Computed values

Crystal & Space group & Case & Theory & Remark & Result & experiment \\
\hline
1T-palladium disulfide & - & - & r²SCAN+rVV10 & - & average volume per atom 17.6 Å³/atom & PdS2 (Pbca): volume = 18.99 Å³/atom (diffraction) \\
HfZr$_{2}$Ni$_{4}$Bi$_{2}$Sb$_{2}$ & I-42m, No. 121 & 300 K & r²SCAN & - & median mean free path of heat carriers 82 nm; v$_{median}$ of heat-carrying phonons 2.4 km s⁻¹; τ$_{median}$ of heat-conducting phonons 26 ps & - \\
P$_6$Pm$_2$Sr$_3$U & C2/m, #12 & - & HSE06 & 4f levels left out & calculated band gap 1.24 eV & - \\
zirconium silicon selenide (ZrSiSe) & P4/nmm, No. 129 & As in dilute solid solution & r²SCAN & it replaces Se & solution energy referenced to the solute chemical potential at saturation 0.17 eV; solute misfit volume -0.8 Å³ per solute atom & - \\
I4/mcm Mo$_{2}$B(101) on a Fm-3m PbSe(110) substrate & - & - & r²SCAN+rVV10 & - & minimum distance across the interface d$_{min}$ 2.38 Å & - \\
Zr$_{2}$ON$_{2}$ & P1, No. 1 & - & r²SCAN & - & bulk/shear modulus ratio 2.13; longitudinal sound velocity 7.73 km s⁻¹; v$_{t}$ 4.15 km s⁻¹; average sound velocity 4.64 km s⁻¹; Debye temperature θ$_{D}$ 587 K; theoretical minimum κ$_{L}$ 1.6 W/m-K & - \\
Mg2SeS & P-4m2 & - & r²SCAN & - & per-atom electron population of the occupied Se(4p) states 5.4; VBM-referenced center of mass of the occupied Se 4p partial DOS -1.16 eV; per-atom electron population of the occupied S(3p) states 5.5; VBM-referenced center of mass of the occupied S 3p partial DOS -1.62 eV & - \\
Ni$_{2}$GaO$_{2}$(BO$_{3}$) & Pbam, No. 55 & - & HSE06 & - & electronic contribution to the dielectric constant 3.79; real part of the refractive index 1.95; birefringence δ 0.074; sub-gap reflectivity R 0.103; optical polarizability 9.61 Å³ per formula unit & - \\
Ba$_{2}$YScS$_{5}$ & Cmc2$_{1}$, No. 36 & 600 K & r²SCAN+rVV10 & - & lattice thermal conductivity (κ$_{l}$) along [100] 1.6 W/m-K; lattice thermal conductivity κ$_{l}$ in the b direction 1.1 W/m-K; κ$_{L}$ along c 0.83 W/m-K & - \\
Sn5S2Se3 & I4/mmm & - & PET-MAD-S 1.6 (machine-learned potential) & - & average volume per atom 26.4 Å³/atom & - \\
AgCdAlTe$_{3}$ & C222, No. 21 & - & r²SCANh, of the electrons alone, at long wavelengths & - & birefringence δ 0.036; real part of the refractive index 2.663 & - \\
CsCrSnCl$_{6}$ & P312, No. 149 & - & r²SCAN+U+rVV10 & - & maximum integrated spin magnetization within an atomic sphere 2.73 μ_B & - \\
alpha-Ce$_{3}$Al & - & - & r²SCAN & - & modulus of rigidity (G) 23 GPa; modulus of elasticity in tension 57 GPa & - \\
Mg$_{2}$GeSe$_{4}$ & I-42m, No. 121 & 300 K & r²SCAN+rVV10 & - & phonon thermal conductivity in the a direction inside one 100 nm grain 2.3 W/m-K; lattice thermal conductivity along the b axis within a single 100 nm grain 2.3 W/m-K; κ$_{L}$ along c in a single 100 nm grain 3.3 W/m-K & - \\
CrPt3 & I4/mmm & spins 90° spiral & PBEsol & - & density of states within about 0.4 eV of the Fermi energy 1.079 states/eV per atom; maximum spin magnetic moment on a single atom 2.256 μ_B; relative energy (ferromagnetic start = 0) -37.86 meV per Cr atom & CrPt3 (Pm-3m): ordered moment = 2.88 μB (for Cr, polarized neutron diffraction) \\
Mg$_{2}$Pd & I4/mmm, No. 139 & constrained to the Ti$_{2}$Pd lattice & optB86b-vdW & without LO-TO splitting & highest phonon wavenumber at q = 0 (without LO–TO splitting) 352 cm⁻¹ & - \\
magnesium diselenite (MgSe$_{2}$O$_{5}$) & Pbcn, No. 60 & magnesium self-interstitial & r²SCAN with HSE06 band edges & further charges may be stable & PL FWHM (300 K, electron capture, initial charge +1) 0.70 eV & - \\
Pa$_{2}$O$_{4}$S & R-3m, No. 166 & - & r²SCAN shifted to the HSE06 gap + spin-orbit coupling & - & calculated optical absorption onset relative to E$_{g}$ 0.09 eV; direct absorption onset at α = 10 μm⁻¹ 2.53 eV; optical absorption coefficient for vertical transitions at a wavelength of 589 nm 0.00 per μm; theoretical maximum power conversion efficiency of a 0.5 μm thick solar cell from direct absorption 17.6 % & - \\
AgAuP$_{3}$ & C2/m, No. 12 & 300 K & r²SCAN & - & upper cut-off frequency enclosing 50% of the integrated spectral thermal conductivity κ(ω) 76 cm⁻¹; upper cut-off frequency enclosing 90% of the integrated spectral thermal conductivity κ(ω) 196 cm⁻¹ & - \\
In4As2PSb & I-4 & +2% biaxial strain in the (001) plane, other dimensions held & GFN1-xTB (tight binding) & - & softest optical mode frequency at q = 0 (negative if unstable) 25.20 cm⁻¹ & - \\
LaMnC2 & Cc & - & r²SCAN & - & heat of formation -0.28 eV per atom & - \\
Ca2S & R-3m & - & r²SCAN+rVV10 & - & wavelength of the dip in reflectivity 450 nm; dip reflectivity R$_{dip}$ 4 % & - \\
Pd$_{4}$BBi & C2/c, No. 15 & - & r²SCAN & - & absorption cross section per particle volume (C$_{abs}$/V) for a small sphere immersed in water, 400 to 700 nm 19 μm²/μm³; absorption cross section per particle volume (C$_{abs}$/V) for a small sphere immersed in water, 700 to 1350 nm 4.8 μm²/μm³ & - \\
HfIn$_{5}$ & Cmmm, No. 65 & - & PET-MAD-S 1.6 (machine-learned potential) & - & softest optical mode frequency at q = 0 (negative if unstable) 39.36 cm⁻¹ & - \\
BiIn$_{2}$GaSe$_{6}$ & C2/c, No. 15 & - & r²SCAN+rVV10 shifted to the HSE06 gap & - & calculated optical absorption onset relative to E$_{g}$ 0.33 eV; direct absorption onset at α = 10 μm⁻¹ 2.50 eV; optical absorption coefficient for vertical transitions at a wavelength of 589 nm 0.22 per μm; theoretical maximum power conversion efficiency of a 0.5 μm thick solar cell from direct absorption 16.1 % & - \\
BaZn(CO$_{3}$)$_{2}$ & R-3, No. 148 & (0001) face, outermost layer half a plane of Zn, subsurface CO$_{3}$ & r²SCAN & - & change in distance of the outermost Zn atoms from the slab midplane on relaxation -0.37 Å & - \\
LiVPtHg & F-43m & on the lattice of LiVPtZn & PBEsol+DMFT & - & largest lasting magnetic moment of any d shell in the paramagnetic regime 0.172 μ_B; instantaneous d-shell moment (maximum over sites) 2.093 μ_B & - \\
LiScSi$_{2}$O$_{6}$ pyroxene & C2/c, No. 15 & - & r²SCAN shifted to the HSE06 gap & - & 589 nm refractive index along an indicatrix axis inclined at 55° to a 1.68; n (E ∥ b, λ = 589 nm) 1.69; n (λ = 589 nm, E at 35° to c) 1.69 & refractive index = 1.71 (spodumene type, at 589 nm, middle principal value) \\
CeNBr & P4/nmm, No. 129 & - & r²SCAN+rVV10 & - & energy spacing of the two uppermost valence bands 0.00 eV & - \\
MnNi$_{9}$Ge$_{2}$ & P4/mmm, No. 123 & - & r²SCAN + spin-orbit coupling & - & spin magnetisation 0.60 T & - \\
potassium copper phosphate (KCuPO$_{4}$) & Cmce, No. 64 & 600 K & r²SCAN & - & median speed of the phonons responsible for heat conduction along the hardest heat-flow direction 2.0 km s⁻¹; median τ of heat-carrying phonons along the direction of lowest κ 5.8 ps & - \\
Na$_{2}$HoTmSe$_{4}$ & P2/m, No. 10 & - & r²SCAN+rVV10 & 4f levels left out & calculated minimum direct energy gap 2.22 eV & - \\